First-principles data

Task: estimate the DFT-HSE06 result for Ruddlesden-Popper K3Zn2F7.
Answer: volume 15 Å3/atom
As measured, K3Zn2F7 (I4/mmm) has a volume of 14.54 Å³/atom (diffraction).

Q: What does DFT-r2SCAN give for CaZrSiO5 [No. 15]?
A: The band gap pressure coefficient is 7.0 meV/GPa, the computed volume deformation potential of the band gap aV is -0.75 eV, the computed direct-gap volume deformation potential aV is -1.12 eV and the bulk modulus under hydrostatic loading is 107 GPa.

Task: estimate the DFT (LDA) result for K3B6O10Br [No. 160].
Answer: computed electronic band gap 5.2 eV

Q: What does DFT-r2SCAN give for ZrRhIrIn [No. 216]?
A: The volume is 17 Å3/atom.

Task: estimate the HISS result for Mg5PdAl [No. 123].
Answer: C33 78.40 GPa, C44 41.06 GPa, VRH Poisson's ratio 0.240, longitudinal acoustic velocity (polycrystalline average) 5.752 km/s, polycrystalline shear wave velocity 3.364 km/s and Debye temperature (elastic) 405.2 K

Task: estimate the PBE0 result for La at the Zr position neighboring Y at the Zr position in ordered Hf0.5Zr0.5O2 [No. 7] (an ordered alloy) (remark: the host may rearrange around La_Zr–Y_Zr(+1); the host may rearrange around La_Zr(+1)).
Answer: complex binding energy (positive = bound) for (La_{Zr}–Y_{Zr})^{+} from La_{Zr}^{+} + Y_{Zr}^{0} 0.82 eV

Q: What does DFT-r2SCAN give for MnPt2Cu [I4/mmm]?
A: The L* (CIELAB colour) is 79, the CIE a* is 0.00, the CIE 1976 b* coordinate is -1 and the C* value in CIELAB color space is 1.

Task: estimate the an estimate of the branch point (r2SCAN+rVV10) result for ordered In0.875Ga0.125P [No. 216].
Answer: branch-point energy EBP above the valence-band edge 0.51 eV